First-principles data

Crystal & Symmetry & Case & Functional & Result & experiment \\
\hline
hexagonal Sc-Al-Sn compound Sc$_{10}$Al$_3$Sn$_3$ & P$\bar{6}$2m, No. 189 & - & DFT-PBE & E$_{form}$ -0.5 eV per atom & - \\
hexagonal sodium strontium iron arsenide (Na$_3$Sr$_3$FeAs$_4$) & P6$_3$mc, No. 186 & - & DFT-r2SCAN & net magnetization 0.0 μB per atom & - \\
hexagonal zirconium nitride (Zr$_3$N$_4$) & P6$_3$/m, No. 176 & - & DFT-r2SCAN & crystallographic density D$_x$ 5.21 g/cc; E$_{coh}$ per atom 6.85 eV per atom & Zr3N4 (phase not stated): density = 5.9 g/cm³ \\
monoclinic thallium strontium lead iodide (Tl$_2$SrPbI$_6$) & C2/m, No. 12 & -1.5% biaxial strain parallel to (001) & DFT-PBEsol & directionally averaged hole effective mass (harmonic mean) 1.410 m0; ΔE vs. the undeformed cell 1.422 meV/atom; mean in-plane normal stress in the tension-positive convention -0.441 GPa & - \\
GaNbF6 & R-3 & - & r²SCAN+D4 & net magnetization 0.0 μB per atom & - \\
BaZrO3 & Imma & - & DFT-HSE06 & calculated E$_{gap}$ 4.7 eV & BaZrO3 (perovskite, Pm-3m): band gap = 5.0 eV (powder, optical spectroscopy) \\
rhombohedral Sb$_2$Se$_3$ & R3m, No. 160 & - & rev-vdW-DF2 & crystallographic density D$_x$ 5.78 g/cc; E$_{hull}$ (compound itself excluded from the hull) 21 meV/atom & Sb2Se3 (orthorhombic, Pnma): density = 5.8 g/cm³ \\
La2CdSe4 & I-42d & - & r²SCAN+rVV10 & crystallographic density D$_x$ 6.42 g/cc; E$_{hull}$ (compound itself excluded from the hull) 74 meV/atom; E$_{coh}$ per atom 4.76 eV per atom & La2CdSe4 (Th3P4 type, I-43d): density = 6.58 g/cm³ (calculated from lattice parameter, X-ray) \\